Simulation summary

In experiments on unstrained TaNO (C2/m), the band gap is 2.03 eV (powder, optical). When TaNO in #12 (-2.4% isotropic strain within the (001) plane) is calculated with DD-r²SCANH, the theoretical band gap is 3.65 eV.
We ran r²SCAN+rVV10 on Ga5As3Te3 in #8 and found that its theoretical band gap is 0.59 eV.
When GeSi2C2Sn in #156 (under +3.6% shear between [1-100] and [11-20]) is calculated with HSE06 hybrid DFT, the theoretical band gap is 0.00 eV.
When the La-Li-In compound LaLiIn in #194 is calculated with r2SCAN meta-GGA, the theoretical band gap is 0.00 eV.
We ran r2SCAN meta-GGA on Rb2Pt(OH)6 in #148 and found that its theoretical band gap is 2.81 eV.
When the magnesium titanium oxide MgTi23O40 in #8 is calculated with HSE06 hybrid DFT, the theoretical band gap is 1.59 eV.
When the Ti-Fe-Ir compound Ti2FeIr in #225 is calculated with r2SCAN meta-GGA, the theoretical band gap is 0.00 eV.
We ran HSE06 hybrid DFT on the cesium cobalt neptunium sulfide CsCoNp2S4 in #63 and found that its theoretical band gap is 0.42 eV.
We ran HSE06 hybrid DFT on CsRbNaAs in P63mc and found that its theoretical band gap is 0.82 eV.
We ran HSE06 hybrid DFT on C30H16N4 in #2 and found that its theoretical band gap is 1.05 eV.
We ran HSE06 hybrid DFT on Ag2CrIO6 in #146 and found that its theoretical band gap is 1.97 eV.
We ran HSE06 hybrid DFT on the tin lead silicide Sn3PbSi2 in #44 (at the lattice parameters of Sn3GeSi2) and found that its theoretical band gap is 0.31 eV.
When C11H18N4S3 in #4 is calculated with HSE06 hybrid DFT, the theoretical band gap is 3.35 eV.
We ran r²SCAN+rVV10 on C18F16 in #2 and found that its theoretical band gap is 2.63 eV.
When the lead zirconium nitride PbZrN2 in #122 (at the lattice parameters of BaZrN2) is calculated with DFT-LDA, the theoretical band gap is 0.79 eV.
We ran HSE06 hybrid DFT on Lu3InO4F4 in #1 and found that its theoretical band gap is 4.70 eV.
We ran HISS+SOC on CBr4 in #121 (at 1 GPa) and found that its theoretical band gap is 4.52 eV.
We ran HSE06 hybrid DFT on SiS2 in P4/nmm and found that its theoretical band gap is 4.05 eV.
When Na4H2O2BrCl in Pm is calculated with HSE06 hybrid DFT, the theoretical band gap is 5.04 eV.
When Zn6Te5S in #8 ((001)-plane biaxial strain: +2%, cell clamped out of plane) is calculated with r²SCAN+D3(BJ)+SOC, the theoretical band gap is 0.80 eV.
We ran HSE06 hybrid DFT on the lithium gallium arsenide Li3GaAs2 in #72 and found that its theoretical band gap is 0.60 eV.
We ran PBEsol0 on MgCd2Se2Te in Cmc21 and found that its theoretical band gap is 2.01 eV.
When a (10-10)-oriented surface of Hf-Au-Al compound HfAuAl in #189 (17.5-Å-thick slab) is calculated with AM05, the theoretical band gap is 0.00 eV.
Experiment gives TiGe2 (Fddd) a band gap of 0 eV (metallic, no gap). When the titanium germanide TiGe2 in #180 is calculated with DFT-LDA, the theoretical band gap is 0.00 eV.
When the strontium silver magnesium chloride SrAg2MgCl6 in #146 is calculated with r²SCAN+rVV10, the theoretical band gap is 3.19 eV.
When Ga2Se3 (phase not stated) is measured, the band gap is 2.0 eV. We ran DD-RSH-CAM with spin-orbit coupling on Ga2Se3 in P21/m and found that its theoretical band gap is 2.28 eV.
When SnH2F2 in C2/c (at 4 GPa) is calculated with DD-RSH-CAM, the theoretical band gap is 7.36 eV.
When CuV2S4 (spinel, Fd-3m) is measured, the band gap is 0 eV (a metal, no gap). When the copper vanadium sulfide CuV2S4 in #216 is calculated with HSE06 hybrid DFT, the theoretical band gap is 0.00 eV.
We ran HISS+SOC on Ba6MgZnS8 in R32 and found that its theoretical band gap is 3.25 eV.
As measured, unstrained Ag2CdGeS4 (Pna21) has a band gap of 2.32 eV (UV/vis/NIR diffuse reflectance). We ran r2SCAN meta-GGA on Ag2CdGeS4 in #121 (at the lattice parameters of Ag2CdSnS4) and found that its theoretical band gap is 0.83 eV.
In experiments on CdSe (P63mc), the band gap is 1.8 eV (hexagonal). When wurtzite CdSe in P63mc is calculated with GW (G0W0 from PBEsol), the theoretical band gap is 1.22 eV.
In experiments on CdP2 (phase not stated), the band gap is 2.02 eV. When the cadmium phosphide CdP2 in #33 is calculated with GW (G0W0 from r²SCAN), the theoretical band gap is 2.16 eV.